When trigonal Al2GaP3 [P3m1] is calculated with HSE06@PBE, the calculated minimum direct band gap is 2.957 eV.
We ran PBEsol+DMFT at 600 K, paramagnetic on ZnRuO4 [P2/c] (double counting: following, bands: pbesol, kelvin: 600) and found that its paramagnetic DMFT band gap is 0.0 eV, its DMFT mass renormalization is 1.75, its γ_DMFT per f.u. is 16.5 mJ/(mol K²), its largest long-time local moment (z component, paramagnetic DMFT) is 0.83 μB and its max. local √⟨m_z²⟩ (DMFT) is 1.86 μB.
When Zr substituting for Ta in Sn2BiTaO6 [R3] (1 in 4) is calculated with HSE06, the calculated largest E_g near the Fermi energy is 2.695 eV and the calculated energy of the lowest unoccupied state relative to the highest occupied state is 0.000 eV.
When tetragonal Ni2Rh5Ru [I4/mmm] is calculated with r2SCAN + SOC, the orbital magnetic moment of nickel with spins along c is 0.052 μB.
We ran r²SCAN on La4IrPt2 [C2/m] and found that its imaginary part of the dielectric constant due to interband transitions at 0.5 eV is 53, its imaginary part of the dielectric constant due to interband transitions at 0.75 eV is 35, its imaginary part of the dielectric constant due to interband transitions at 1 eV is 25, its imaginary part of the dielectric constant due to interband transitions at 1.25 eV is 26, its imaginary part of the dielectric constant due to interband transitions at 1.5 eV is 20 and its imaginary part of the dielectric constant due to interband transitions at 2 eV is 16.
We ran r2SCAN with the gap of HSE06, with independent particles on tetragonal BaO7Sr2Ti2 [I4/mmm] and found that its thin-film extinction coefficient (k) at λ = 532 nm is 0.00 and its refractive index n of the film at 532 nm is 2.23.
When a F_O center in tetragonal In2MoO6 [P42/mnm] (Wyckoff position 4f (0.28, 0.28, 0)) is calculated with r2SCAN with HSE06 band edges (remark: further charges may be stable; Its formation energy is below zero at every Fermi level, so either the crystal takes up this defect in bulk, or a competing phase that would limit it isn't listed), the unpaired-spin count for q = +1 is 0.00 and the unpaired-spin count for q = 0 is 1.
Experiment gives CrCl2 (Pnnm) a = 6.621, b = 5.957, c = 3.48 Å (diffraction, on the paper's own axes). We ran rev-vdW-DF2 on orthorhombic chromium(II) chloride [Pnnm] and found that its lattice parameter a is 5.874 Å, its b is 6.577 Å and its unit cell dimension c is 3.411 Å.
We ran HSE06 on HfZrCo2Zn [C2] and found that its volume is 15 Å³/atom.
We ran r²SCAN on tetragonal HfLi2N2O2Zr [P4/mmm] and found that its hole effective mass in the ab plane is 0.25 m_0 and its m*_h,∥c is 0.93 m_0.
When triclinic rubidium niobate [P-1] is calculated with HSE06, the calculated direct gap E_g^dir is 5.07 eV and the calculated fundamental gap including spin–orbit effects is 5.07 eV.
When Ag2NiGeS4 [P1] is calculated with r2SCAN and PBEsol+U, the maximum polar-mode LO frequency ω_LO is 386 1/cm.
We ran PBEsol on monoclinic AgGaMg2S3Se [Cm] and found that its calculated minimum direct band gap is 1.864 eV.
When NaSrBi [P-62m] is calculated with r2SCAN+rVV10, the energy above the convex hull is 0.0 meV atom⁻¹, the cohesive energy per atom is 2.79 eV per atom, the volumetric mass density is 5.36 g/cm3 and the ΔH_f (incl. SOC) is -0.900 eV per atom.
When holes in BaNiO2 [Cmcm] is calculated with r2SCAN+U + SOC, the (S²σ/τ)_max at T = 300 K is 16 ×10¹⁰ W/(m K² s), the (S²σ/τ)_max at T = 600 K is 32 ×10¹⁰ W/(m K² s) and the (S²σ/τ)_max at T = 900 K is 41 ×10¹⁰ W/(m K² s).
We ran r²SCAN on monoclinic Ca3Ge4O12Sr [Pm] and found that its harmonic mean of the directional hole effective masses is 1.944 m_0.
We ran r2SCAN+U on triclinic Ca2O6TaV [P-1] and found that its stiffness matrix element C11 is 278 GPa, its stiffness matrix element C12 is 133 GPa, its stiffness matrix element C13 is 98.2 GPa, its stiffness matrix element C22 is 296 GPa, its stiffness matrix element C23 is 100 GPa and its stiffness matrix element C33 is 354 GPa.
When Ba2LuBiO6 [P4/mmm] (P4/mmm order with 67% unlike pairs) is calculated with PBEsol, the energy relative to the ordered Fm-3m structure is 35.85 meV atom⁻¹.
When tetragonal MoRhTa2 [P4/mmm] is calculated with r²SCAN, the volume is 16 Å³/atom.
When Na2LaBiO4 [P2/m] is calculated with r²SCAN, the electric field gradient V_zz at La is 14.0 ×10²¹ V/m², the La-site field-gradient asymmetry parameter is 0.18, the La quadrupolar coupling magnitude is 70.0 MHz, the highest NQR transition frequency for La is 14.9 MHz, the electric field gradient V_zz at Bi is 8.70 ×10²¹ V/m² and the Bi-site field-gradient asymmetry parameter is 0.60.
We ran PBEsol on cubic copper nitride [Pm-3m] (under biaxial strain of +2.4% in the (110) plane) and found that its lowest Γ-point phonon frequency excluding acoustic modes (imaginary reported as negative) is 80.17 1/cm.
When monoclinic Cl6GaV2 [C2/m] is calculated with HSE06, the calculated energy gap is 1.3 eV.
When orthorhombic Ge2Ni4Sc2Si2Zr [Immm] is calculated with r²SCAN, the electric field gradient V_zz at Sc is 0.99 ×10²¹ V/m², the Sc-site field-gradient asymmetry parameter is 0.70, the Sc quadrupolar coupling magnitude is 5.28 MHz, the highest NQR transition frequency for Sc is 1.07 MHz, the electric field gradient V_zz at Zr is 1.17 ×10²¹ V/m² and the Zr-site field-gradient asymmetry parameter is 0.58.
When monoclinic NiPTi [P21/m] is calculated with r²SCAN, the volume is 12 Å³/atom.
We ran r2SCAN+rVV10 with HSE06 band edges on a Vac_Ga center in tetragonal Ga2Se2Te [I41md] and found that its FWHM at 300 K of the luminescence from hole capture by a centre of charge -2 is 0.50 eV.
We ran OFR2 on tetragonal CoRuSc4 [I422] and found that its average DOS within approximately ±0.4 eV of the Fermi level is 0.993 states/eV per atom.
When orthorhombic IrLa3O7 [Cmcm] is calculated with r²SCAN, the volume is 15 Å³/atom.
When rhombohedral B2Ba2O6Zn [R-3m] is calculated with r²SCAN, the oxygen 2p occupation number per atom is 5.2 and the barycentre of the filled part of the O 2p band referenced to the valence band edge E_v is -2.49 eV.
We ran r²SCAN on hexagonal Co3RhSc2 [P63/mmc] and found that its formation energy from the elements is -0.4 eV per atom.
We ran r²SCAN on LaGaF6 [R-3m] and found that its lanthanum 5d occupation number per atom is 0.8, its barycentre of the filled part of the La 5d band referenced to the valence band edge E_v is -2.69 eV, its lanthanum 4f occupation number per atom is 0.1, its barycentre of the filled part of the La 4f band referenced to the valence band edge E_v is -2.00 eV, its gallium 4s occupation number per atom is 0.4 and its barycentre of the filled part of the Ga 4s band referenced to the valence band edge E_v is -5.35 eV.
When the cubic Co2MnSi(111)/orthorhombic NiGe(101) interface is calculated with r2SCAN+rVV10, the ideal work of separation (W_sep) is 4.21 J/m^2 and the minimum interfacial distance is 2.22 Å.
We ran r2SCAN+rVV10 on a Pb_Ga center in monoclinic Al2GaN4Y [Pm] (sublattice concentration 1/4) and found that its net magnetic moment of the simulation cell (spin only) is 1 μB and its maximum local spin moment is 0.211 μB.